PtAu (P4/mmm) was studied in LDA, where its DOS near EF (about ±0.2 eV) equals 0.803 states/eV per atom, its average band velocity magnitude at EF equals 5.186 10⁵ m/s, its free-carrier plasma energy averaged over all directions equals 7.121 eV, its ωp (basal plane) equals 7.325 eV, its c-axis unscreened plasma energy equals 6.695 eV and its (ρλ)_avg over directions equals 7.064 10⁻¹⁶ Ω m². D022 niobium trialuminide was studied in LDA, where its DOS near EF (about ±0.2 eV) equals 0.161 states/eV per atom and its average band velocity magnitude at EF equals 2.964 10⁵ m/s. ZrTaC2 (10-10) (R-3m) (4.6 Å thick layer) was studied in GGA-PBE, where its DOS near EF (about ±0.2 eV) equals 0.663 states/eV per atom. RuAu (P-6m2) was studied in PBE+SOC, where its DOS near EF (about ±0.2 eV) equals 1.528 states/eV per atom and its average band velocity magnitude at EF equals 3.155 10⁵ m/s. LaAlSi (P-6m2) (at the lattice parameters of SrAlSi) was studied in PW91 (remark: doubtful), where its DOS near EF (about ±0.2 eV) equals 0.298 states/eV per atom. Within r²SCAN, ordered AlAs0.5P0.5 (R-3m) is found to have a DOS near EF (about ±0.2 eV) of 0.289 states/eV per atom, an average band velocity magnitude at EF of 6.864 10⁵ m/s, a polycrystalline shear modulus in the Voigt-Reuss-Hill approximation of 56.19 GPa, a polycrystalline Young's modulus (Hill) of 141.8 GPa, a single-crystal elastic constant C11 of 174.2 GPa and a single-crystal elastic constant C12 of 65.34 GPa. Within LDA, L12 YIn3 (under 6 GPa) is found to have a DOS near EF (about ±0.2 eV) of 0.428 states/eV per atom. Within GGA-PBEsol, IrRhPt2 (P3m1) (at the lattice parameters of IrRhAl2) is found to have a DOS near EF (about ±0.2 eV) of 1.436 states/eV per atom, an average band velocity magnitude at EF of 3.243 10⁵ m/s, a free-carrier plasma energy averaged over all directions of 6.232 eV, an ωp (basal plane) of 6.587 eV, a c-axis unscreened plasma energy of 5.455 eV and a (ρλ)_avg over directions of 5.367 10⁻¹⁶ Ω m². Within GGA-PBE, KTaS3 (Pm-3m) is found to have a DOS near EF (about ±0.2 eV) of 0.339 states/eV per atom. Within GGA-PBE, CrB-type nickel monoboride is found to have a DOS near EF (about ±0.2 eV) of 0.286 states/eV per atom, an average band velocity magnitude at EF of 4.560 10⁵ m/s, a free-carrier plasma energy averaged over all directions of 4.950 eV and a (ρλ)_avg over directions of 10.89 10⁻¹⁶ Ω m². Within GGA-PBEsol, ordered RuP0.5As0.5 (100) (Pmn21) (9.6 Å thick layer) is found to have a DOS near EF (about ±0.2 eV) of 0.687 states/eV per atom. CuAl3 (R-3m) was studied in GGA-PBEsol, where its DOS near EF (about ±0.2 eV) equals 0.336 states/eV per atom, its average band velocity magnitude at EF equals 11.18 10⁵ m/s, its polycrystalline shear modulus in the Voigt-Reuss-Hill approximation equals 38.94 GPa, its polycrystalline Young's modulus (Hill) equals 103.1 GPa, its single-crystal elastic constant C11 equals 132.8 GPa and its single-crystal elastic constant C12 equals 62.69 GPa. Within GGA-PBEsol, C15 CaIr2 (Fd-3m) (at the lattice parameters of YIr2) is found to have a DOS near EF (about ±0.2 eV) of 0.953 states/eV per atom, a free-carrier plasma energy averaged over all directions of 3.595 eV and a (ρλ)_avg over directions of 11.86 10⁻¹⁶ Ω m². Within GGA-PBE, LiAg7 (Fm-3m) is found to have a DOS near EF (about ±0.2 eV) of 0.298 states/eV per atom. CoIr2NiAl4 (I4mm) was studied in GGA-PBEsol, where its DOS near EF (about ±0.2 eV) equals 0.381 states/eV per atom. Hf2TiN3 (P-3m1) was studied in GGA-PBEsol, where its DOS near EF (about ±0.2 eV) equals 0.335 states/eV per atom, its free-carrier plasma energy averaged over all directions equals 7.296 eV, its ωp (basal plane) equals 7.301 eV, its c-axis unscreened plasma energy equals 7.286 eV, its (ρλ)_avg over directions equals 7.722 10⁻¹⁶ Ω m² and its ρ0λ within the basal plane equals 7.422 10⁻¹⁶ Ω m². Within r²SCAN, WHfC2 (P-6m2) is found to have a DOS near EF (about ±0.2 eV) of 0.304 states/eV per atom, an average band velocity magnitude at EF of 7.370 10⁵ m/s, a free-carrier plasma energy averaged over all directions of 6.039 eV, an ωp (basal plane) of 5.181 eV, a c-axis unscreened plasma energy of 7.464 eV and a (ρλ)_avg over directions of 10.93 10⁻¹⁶ Ω m². AlB2-type yttrium diboride (P6/mmm) ((10-10) biaxial strain, ε = +0.75%) was studied in r²SCAN, where its DOS near EF (about ±0.2 eV) equals 0.291 states/eV per atom, its average band velocity magnitude at EF equals 6.474 10⁵ m/s, its E_strain equals 1.763 meV per atom and its ⟨σ∥⟩ (tension positive) equals 3.046 GPa. Within r²SCAN, A15 W3Si (Pm-3n) is found to have a DOS near EF (about ±0.2 eV) of 0.414 states/eV per atom. cadmium telluride (P63/mmc) was studied in MS2, where its DOS near EF (about ±0.2 eV) equals 0.184 states/eV per atom and its average band velocity magnitude at EF equals 4.913 10⁵ m/s. delta-tungsten mononitride (P-6m2) was studied in r²SCAN, where its DOS near EF (about ±0.2 eV) equals 0.489 states/eV per atom, its average band velocity magnitude at EF equals 7.398 10⁵ m/s, its free-carrier plasma energy averaged over all directions equals 8.523 eV, its ωp (basal plane) equals 8.380 eV, its c-axis unscreened plasma energy equals 8.802 eV and its (ρλ)_avg over directions equals 5.228 10⁻¹⁶ Ω m². Within LDA, YPb3 (Pm-3m) (remark: doubtful) is found to have a DOS near EF (about ±0.2 eV) of 0.524 states/eV per atom and an average band velocity magnitude at EF of 6.135 10⁵ m/s. W2Al3 (I4/mmm) was studied in r²SCAN, where its DOS near EF (about ±0.2 eV) equals 0.429 states/eV per atom, its polycrystalline shear modulus in the Voigt-Reuss-Hill approximation equals 73.16 GPa, its polycrystalline Young's modulus (Hill) equals 191.5 GPa, its single-crystal elastic constant C11 equals 201.9 GPa, its single-crystal elastic constant C12 equals 166.4 GPa and its single-crystal elastic constant C13 equals 114.4 GPa. bcc cobalt was studied in r²SCAN, where its DOS near EF (about ±0.2 eV) equals 0.966 states/eV per atom, its average band velocity magnitude at EF equals 4.868 10⁵ m/s, its spin polarisation near the Fermi level equals -72.67 %, its largest local spin magnetic moment μ_spin equals 1.995 μB and its E − E_hcp equals -28.64 meV per atom. Experiment gives Co (Im-3m) an ordered moment of 1.7 μB (film, for Co).